Calculations on Ti2Cl3Br3 [Amm2] ((010) plane strained biaxially by -1.5%) with PBEsol+DMFT yield a Sommerfeld constant of 29.688 mJ/(mol K²).
Calculations on Sc8NiGa2 [C2/m] with r2SCAN yield an E_hull of 86 meV per atom, an atomisation energy per atom of 4.20 eV/atom, an electronic density of states at the Fermi level N(EF) of 0.81 per eV per atom, a band-structure Sommerfeld coefficient γ_band of 21.1 mJ/(mol K²) and a density of 4.01 g/cm³.
Calculations on CoNi2Zn4 [I4/mmm] with r2SCAN yield an E_hull of 93 meV per atom, an atomisation energy per atom of 2.94 eV/atom, an electronic density of states at the Fermi level N(EF) of 0.37 per eV per atom, a band-structure Sommerfeld coefficient γ_band of 6.16 mJ/(mol K²) and a density of 8.08 g/cm³.
With r2SCAN, we obtain for W2FePt [P4/mmm] an E_hull of 190 meV per atom, an atomisation energy per atom of 6.55 eV/atom, an electronic density of states at the Fermi level N(EF) of 0.47 per eV per atom, a band-structure Sommerfeld coefficient γ_band of 4.44 mJ/(mol K²), a density of 17.64 g/cm³ and a formation energy per atom including spin-orbit coupling of 0.031 eV/atom.
Calculations on BaIrRhP2 [I-4m2] with PBEsol+DMFT yield a Sommerfeld constant of 5.850 mJ/(mol K²).
With r2SCAN, we obtain for CuIrRhTi [F-43m] an E_hull of 76 meV per atom, an atomisation energy per atom of 5.83 eV/atom, an electronic density of states at the Fermi level N(EF) of 0.83 per eV per atom, a band-structure Sommerfeld coefficient γ_band of 7.80 mJ/(mol K²), a density of 12.33 g/cm³ and a formation energy per atom including spin-orbit coupling of -0.541 eV/atom.
Calculations on Ir8Nb [I4/mmm] with PBEsol+DMFT yield a Sommerfeld constant of 17.883 mJ/(mol K²).
With PBEsol+DMFT, we obtain for CoAu7 [I4/mmm] (on the lattice of CoPd7) a Sommerfeld constant of 71.496 mJ/(mol K²).
With r2SCAN, we obtain for Na2MgRhO4 [P2/m] an E_hull of 4 meV per atom, an atomisation energy per atom of 4.38 eV/atom, an electronic density of states at the Fermi level N(EF) of 0.41 per eV per atom, a band-structure Sommerfeld coefficient γ_band of 7.76 mJ/(mol K²) and a density of 4.65 g/cm³.
Calculations on AlCu [Pmma] with r2SCAN yield an E_hull of 36 meV per atom, an atomisation energy per atom of 3.94 eV/atom, an electronic density of states at the Fermi level N(EF) of 0.17 per eV per atom, a band-structure Sommerfeld coefficient γ_band of 0.82 mJ/(mol K²) and a density of 5.79 g/cm³. Measurements on AlCu (η, C2/m) find a density of 5.31 g/cm³.
Calculations on CsAgBr2 [Cmcm] with r²SCAN+rVV10 yield a vibrational entropy S_vib at T = 50 K of 55.6 J/(mol K), a vibrational entropy S_vib at T = 100 K of 110.8 J/(mol K), a vibrational entropy S_vib at T = 200 K of 176.0 J/(mol K), a vibrational entropy S_vib at T = 298 K of 214.8 J/(mol K), a vibrational entropy S_vib at T = 600 K of 284.0 J/(mol K) and a vibrational entropy S_vib at T = 1000 K of 335.2 J/(mol K).
With r2SCAN, we obtain for RuCa2K3O6 [C2/m] a vibrational entropy S_vib at T = 50 K of 14 J/(mol K), a vibrational entropy S_vib at T = 100 K of 64 J/(mol K), a vibrational entropy S_vib at T = 200 K of 174 J/(mol K), a vibrational entropy S_vib at T = 298 K of 266 J/(mol K), a vibrational entropy S_vib at T = 600 K of 455 J/(mol K) and a vibrational entropy S_vib at T = 1000 K of 604 J/(mol K).
With r²SCAN+rVV10, we obtain for Al17.1K11.2Ca9.4Si7.2O55.1 glass (remark: a learned potential made the glass) a S_vib at T = 300 K of 2.30 k_B per atom and a zero-point vibrational energy of 78.0 meV per atom.
Calculations on InPd2Y2 [P4/mbm] with r2SCAN yield a constant-volume heat capacity (Cv, 50 K) of 61.5 J/(mol K), a constant-volume heat capacity (Cv, 100 K) of 101.0 J/(mol K), a constant-volume heat capacity (Cv, 200 K) of 118.0 J/(mol K), a constant-volume heat capacity (Cv, 298 K) of 121.5 J/(mol K), a constant-volume heat capacity (Cv, 600 K) of 124.0 J/(mol K) and a constant-volume heat capacity (Cv, 1000 K) of 124.5 J/(mol K).
With PBEsol+DMFT, we obtain for BaMgRh2N2 [P4/mmm] a Sommerfeld constant of 6.396 mJ/(mol K²).
With PBEsol+DMFT, we obtain for GaCrTaC [P-3m1] a Sommerfeld constant of 8.096 mJ/(mol K²).
Calculations on Na5InS4 [P21/m] with r2SCAN yield a vibrational entropy S_vib at T = 50 K of 36 J/(mol K), a vibrational entropy S_vib at T = 100 K of 114 J/(mol K), a vibrational entropy S_vib at T = 200 K of 244 J/(mol K), a vibrational entropy S_vib at T = 298 K of 335 J/(mol K), a vibrational entropy S_vib at T = 600 K of 503 J/(mol K) and a vibrational entropy S_vib at T = 1000 K of 629 J/(mol K).
Calculations on V2CdCs2O6Cl2 [Cm] with r2SCAN yield a constant-volume heat capacity (Cv, 50 K) of 109 J/(mol K), a constant-volume heat capacity (Cv, 100 K) of 176 J/(mol K), a constant-volume heat capacity (Cv, 200 K) of 234 J/(mol K), a constant-volume heat capacity (Cv, 298 K) of 264 J/(mol K), a constant-volume heat capacity (Cv, 600 K) of 302 J/(mol K) and a constant-volume heat capacity (Cv, 1000 K) of 316 J/(mol K).
With r2SCAN, we obtain for LaAg4Sn2 [P42/mnm] an E_hull of 43 meV per atom, an atomisation energy per atom of 3.43 eV/atom, an electronic density of states at the Fermi level N(EF) of 0.44 per eV per atom, a band-structure Sommerfeld coefficient γ_band of 7.21 mJ/(mol K²), a density of 8.56 g/cm³ and a formation energy per atom including spin-orbit coupling of -0.296 eV/atom.
Calculations on Zr3TiAs2 [Immm] with r2SCAN yield an E_hull of 20 meV per atom, an atomisation energy per atom of 5.64 eV/atom, an electronic density of states at the Fermi level N(EF) of 0.39 per eV per atom, a band-structure Sommerfeld coefficient γ_band of 5.52 mJ/(mol K²) and a density of 6.95 g/cm³.
Calculations on AgSr6N [C2/m] with r²SCAN+rVV10 yield an E_hull of 65 meV per atom, an atomisation energy per atom of 2.73 eV/atom, an electronic density of states at the Fermi level N(EF) of 0.60 per eV per atom, a band-structure Sommerfeld coefficient γ_band of 11.36 mJ/(mol K²) and a density of 3.42 g/cm³.
Calculations on Ti4SiN2 [Cmcm] with PBEsol+DMFT at 600 K with a fixed double counting yield a relative DMFT spectral weight of the magnetic ions at the poorer gap edge (taken as 0 for no gap or a gap set by a wide band) of 0.00 % and an electronic heat capacity coefficient by DMFT of 10.64 mJ/(mol K²).
With r2SCAN, we obtain for La2TeO6 [P212121] a constant-volume heat capacity (Cv, 50 K) of 34.2 J/(mol K), a constant-volume heat capacity (Cv, 100 K) of 80.1 J/(mol K), a constant-volume heat capacity (Cv, 200 K) of 142.2 J/(mol K), a constant-volume heat capacity (Cv, 298 K) of 175.5 J/(mol K), a constant-volume heat capacity (Cv, 600 K) of 209.7 J/(mol K) and a constant-volume heat capacity (Cv, 1000 K) of 218.7 J/(mol K).
With r2SCAN, we obtain for Al3Ga2Ag8 [C2/m] an E_hull of 81 meV per atom, an atomisation energy per atom of 3.00 eV/atom, an electronic density of states at the Fermi level N(EF) of 0.25 per eV per atom, a band-structure Sommerfeld coefficient γ_band of 7.7 mJ/(mol K²) and a density of 7.85 g/cm³.
With r2SCAN, we obtain for Hf4ZnSnC2 [P-6m2] an E_hull of 52 meV per atom, an atomisation energy per atom of 6.41 eV/atom, an electronic density of states at the Fermi level N(EF) of 0.29 per eV per atom, a band-structure Sommerfeld coefficient γ_band of 5.52 mJ/(mol K²), a density of 11.38 g/cm³ and a formation energy per atom including spin-orbit coupling of -0.732 eV/atom.
With r2SCAN, we obtain for AlGaAsP [R3m] a constant-volume heat capacity (Cv, 50 K) of 18.8 J/(mol K), a constant-volume heat capacity (Cv, 100 K) of 44.8 J/(mol K), a constant-volume heat capacity (Cv, 200 K) of 75.6 J/(mol K), a constant-volume heat capacity (Cv, 298 K) of 87.2 J/(mol K), a constant-volume heat capacity (Cv, 600 K) of 96.4 J/(mol K) and a constant-volume heat capacity (Cv, 1000 K) of 98.4 J/(mol K).
With r2SCAN, we obtain for Sn2Y [Cmcm] an E_hull of 0.0 meV per atom, an atomisation energy per atom of 4.19 eV/atom, an electronic density of states at the Fermi level N(EF) of 0.39 per eV per atom, a band-structure Sommerfeld coefficient γ_band of 2.73 mJ/(mol K²), a density of 6.85 g/cm³ and a formation energy per atom including spin-orbit coupling of -0.639 eV/atom. In the lab, it shows a formation enthalpy of -195 kJ/mol (at room temperature, by calorimetry).
With r²SCAN+rVV10, we obtain for AgTeBr4 [Cccm] an E_hull of 45 meV per atom, an atomisation energy per atom of 2.29 eV/atom, an electronic density of states at the Fermi level N(EF) of 0.15 per eV per atom, a band-structure Sommerfeld coefficient γ_band of 2.16 mJ/(mol K²), a density of 5.03 g/cm³ and a formation energy per atom including spin-orbit coupling of -0.350 eV/atom.
Calculations on LaCF [C2/m] with r2SCAN yield an E_hull of 0.0 meV per atom, an atomisation energy per atom of 6.36 eV/atom, an electronic density of states at the Fermi level N(EF) of 0.26 per eV per atom, a band-structure Sommerfeld coefficient γ_band of 1.83 mJ/(mol K²) and a density of 5.67 g/cm³.
With r2SCAN, we obtain for TiSi4C5 [Imm2] a lowest optical-branch frequency at the BZ center (negative for an imaginary mode) of 184.5 1/cm, an average linear CTE at 300 K of 2.328 ppm/K, a Grüneisen coefficient at a temperature of 300 K of 0.669, a Cp (300 K) of 144.7 J/(mol K) and a standard entropy at 298.15 K of 100.4 J/(mol K).
Calculations on VAmSr2O6 [Fm-3m] with r2SCAN yield an E_hull of 175 meV per atom, an atomisation energy per atom of 5.72 eV/atom, an electronic density of states at the Fermi level N(EF) of 0.22 per eV per atom, a band-structure Sommerfeld coefficient γ_band of 5.2 mJ/(mol K²), a density of 6.82 g/cm³ and a formation energy per atom including spin-orbit coupling of -2.997 eV/atom.
Calculations on InV4C2As [P-6m2] with r2SCAN yield an E_hull of 27 meV per atom, an atomisation energy per atom of 5.43 eV/atom, an electronic density of states at the Fermi level N(EF) of 0.52 per eV per atom, a band-structure Sommerfeld coefficient γ_band of 9.84 mJ/(mol K²) and a density of 6.90 g/cm³.